| Compound | Space group | Case | expt. | Functional | Remark | Result |
|---|---|---|---|---|---|---|
| Ag(111) in contact with Pt2Si(112) (ThH2 type) | - | - | - | r²SCAN+rVV10 | - | separation work 2.36 J/m^2; W_adh (upper limit 2 × metal surface energy) 2.36 J/m^2; equilibrium contact angle 25 deg; interfacial spacing d 2.35 angstrom |
| skutterudite EuRu4Sb12 | - | - | - | r2SCAN meta-GGA | - | average volume per atom 24 Å³/atom |
| monoclinic C2Cr2Mn3 | C2/c | - | - | r2SCAN meta-GGA | - | chromium electric field gradient (Vzz) -4.75 ×10²¹ V/m²; Cr-site field-gradient asymmetry parameter 0.51; Cr NQCC (absolute value) 17.2 MHz; highest ν_NQR(Cr) 8.98 MHz; carbon electric field gradient (Vzz) 1.04 ×10²¹ V/m²; C-site field-gradient asymmetry parameter 0.32 |
| tetragonal AgAlCd2S4 (101) | I-42m | outermost layer a half-occupied layer of Ag, subsurface S | - | r2SCAN meta-GGA | - | position of filled surface states above the valence band edge 0.16 eV; mean of the two principal surface stresses (tension positive) -0.2 N/m |
| trigonal AlGa2In3P6 | P3m1 | - | - | PET-MAD-S 1.6 (machine-learned potential) | - | G_Hill 38.21 GPa; VRH-averaged elastic modulus E 97.40 GPa; elastic stiffness constant C11 125.3 GPa; elastic stiffness constant C12 50.93 GPa; elastic stiffness constant C13 34.64 GPa; elastic stiffness constant C33 158.0 GPa |
| beta-N4Si3 | - | [0001], [1-100] shear strain component = +1.12% | unstrained N4Si3 (P63/m): highest zone-centre phonon 1047 cm⁻¹ (Raman) | r2SCAN meta-GGA | without LO-TO splitting | top zone-centre optical mode 1069 cm⁻¹ |
| Al5As4Bi | I-4 | - | - | DFT (PBEsol) | doubtful | me* 0.31 mₑ |
| monoclinic GePuSe4Tl2 | P2/m | - | - | r²SCAN+rVV10 | - | electron mass 13° off the a-axis 3.9 mₑ; electron effective mass me* along the b direction 12 mₑ; electron effective mass at 13° from the normal to the ab plane 15 mₑ |